Measured properties

composition	cell volume V (measured)
Mg3P2 (D5_3 (bixbyite type), Ia-3, 80 atoms per cell, diffraction)	1745 Å³, or 21.82 Å³ per atom
LuPd (Pm-3m, 2 atoms per cell, diffraction)	39.83 Å³, or 19.91 Å³ per atom
C7H9NO2 (P-1, Z = 2, 294 K, diffraction)	334.9 Å³, or 8.81 Å³ per atom
Li2InAu (F-43m, 16 atoms per cell, diffraction)	270.3 Å³, or 16.90 Å³ per atom
NbCl5 (P21/c, 24 atoms per cell, diffraction)	641.2 Å³, or 26.72 Å³ per atom
Pb5(PO4)3Cl (pyromorphite, P63/m, 42 atoms per cell)	633.6 Å³, or 15.08 Å³ per atom
Pr3CoGe2 (Pnma, 24 atoms per cell, polycrystal, 2 K, neutron powder diffraction)	576.6 Å³, or 24.03 Å³ per atom
Ce2SiS5 (P21/c, 32 atoms per cell, diffraction)	727 Å³, or 22.72 Å³ per atom
MgH9C4N3O6 (Pnna, 92 atoms per cell, 298 K, diffraction)	877.8 Å³, or 9.54 Å³ per atom
MgCr2O4 (I41/amd, Z = 4, diffraction)	288.7 Å³, or 10.31 Å³ per atom
Ge2Bi2Te5 (trigonal, P-3m1, 9 atoms per cell, 87 K)	274 Å³, or 30.44 Å³ per atom
VSe2 (C6, P-3m1, 3 atoms per cell)	59.99 Å³, or 20.00 Å³ per atom
SrMnO3 (C2221, 40 atoms per cell, powder, 100 K, combined neutron and synchrotron X-ray Rietveld refinement)	464.8 Å³, or 11.62 Å³ per atom
InAgS2 (Pna21, Z = 4, diffraction)	387.5 Å³, or 24.22 Å³ per atom
C12H16I3KMnO15 (P1, 48 atoms per cell, 296 K, diffraction)	581.2 Å³, or 12.11 Å³ per atom
Rh2CuSn (L21 Heusler, Fm-3m, 16 atoms per cell, powder, 298 K)	232.2 Å³, or 14.51 Å³ per atom
LaSb (Fm-3m, Z = 4, diffraction)	274.8 Å³, or 34.35 Å³ per atom
ScS (NaCl type, Fm-3m, 8 atoms per cell, 298 K)	140.5 Å³, or 17.57 Å³ per atom
Na3RhCl6 (P-31c, Z = 2, laboratory X-ray powder diffraction)	479 Å³, or 23.95 Å³ per atom
KCeS2 (R-3m, hexagonal axes, Z = 3)	337.5 Å³, or 28.12 Å³ per atom
K2NaRhF6 (Fm-3m, Z = 4, diffraction)	584.7 Å³, or 14.62 Å³ per atom
CaMg2As2 (P-3m1, 5 atoms per cell, diffraction)	116.3 Å³, or 23.26 Å³ per atom
Hf5Ga3 (P63/mcm, Z = 2, powder X-ray diffraction)	311.6 Å³, or 19.47 Å³ per atom
TaCrP (Pnma, 12 atoms per cell, powder X-ray diffraction)	161.1 Å³, or 13.43 Å³ per atom